Calculated properties

When a 2D sheet of boron phosphide (P6<sub>3</sub>/mmc) (1 layer) is calculated with rev-vdW-DF2, the formation enthalpy is 0.08 eV/atom.
When Ca<sub>2</sub>Pd<sub>2</sub>Bi (C2/c) is calculated with DFT (r2SCAN), the volumetric mass density is 7.13 g/cm^3, the cohesive energy (E<sub>coh</sub>) is 3.72 eV/atom and the density of states at the Fermi level is 0.40 per eV per atom.
When BN (F-43m) (at 4 GPa) is calculated with DFT-PBEsol, the atomic volume is 5.8 Å³/atom. Experiment gives BN (F-43m) at ambient pressure a volume of 5.91 Å³/atom (diffraction).
We ran r2SCAN+rVV10 on NaC<sub>6</sub> (P6<sub>3</sub>/mmc) and found that its formation enthalpy is 0.02 eV/atom.
We ran DFT (r2SCAN) on Yb<sub>2</sub>Tl (Pnma) and found that its formation enthalpy is -0.44 eV/atom.
When MnTcO<sub>3</sub> (P-1) is calculated with r2SCAN+U+rVV10, the volumetric mass density is 6.02 g/cm^3 and the formation energy ΔE<sub>cp</sub> relative to the most competing phases is 20 meV atom⁻¹.
We ran DFT (r2SCAN) on RuRhAgAl (F-43m) and found that its calculated E<sub>g</sub> is 0.00 eV.
When KMgBi (P4/nmm) is calculated with LDA (VWN), the electron band mass is 0.05 mₑ.
We ran G0W0 from r2SCAN, before the exciton on K<sub>2</sub>MgMo<sub>2</sub>O<sub>8</sub>·2H<sub>2</sub>O (P-1) and found that its calculated G₀W₀ quasiparticle gap (excitonic effects neglected) is 7.46 eV.
We ran DFT (r2SCAN) on γ-zirconium monohydride (P4<sub>2</sub>/mmc) and found that its volumetric mass density is 5.84 g/cm^3, its formation energy ΔE<sub>cp</sub> relative to the most competing phases is -13 meV atom⁻¹ and its density of states at the Fermi level is 0.44 per eV per atom.
We ran hybrid DFT (HSE06) on cubic barium fluoride (at 7.5 GPa) and found that its calculated E<sub>g</sub> is 9.26 eV. Experiment gives BaF2 (Fm-3m) at ambient pressure a band gap of 10.6 eV.
When a GeSi<sub>2</sub>N<sub>4</sub>(010) slab (P2<sub>1</sub>/m) (7.4 Å film) is calculated with HSE06@PBE, the calculated E<sub>g</sub> is 2.26 eV.
We ran DFT (r2SCAN) on Na<sub>7</sub>CuF<sub>9</sub> (R3m) and found that its magnetic moment is 0.00 μB per atom.
We ran hybrid DFT (HSE06) on Ga<sub>2</sub>TeSe<sub>2</sub> (Cc) and found that its calculated E<sub>g</sub> is 2.05 eV.
When a sheet of Bi4SSeTe4 (C2/m) (1 layer) is calculated with PBE+D3(BJ), the cleavage energy is 0.42 J m⁻².
We ran DFT-PBEsol on double perovskite cesium silver indium bromide (Fm-3m) (on the lattice of Cs2AgBiBr6) (remark: doubtful: the gap is so narrow that the bands may be crossed or inverted) and found that its calculated min. direct gap is 0.092 eV. As measured, unstrained Cs2AgInBr6 (Fm-3m) has an optical gap of 2.36 eV (powder, diffuse reflectance).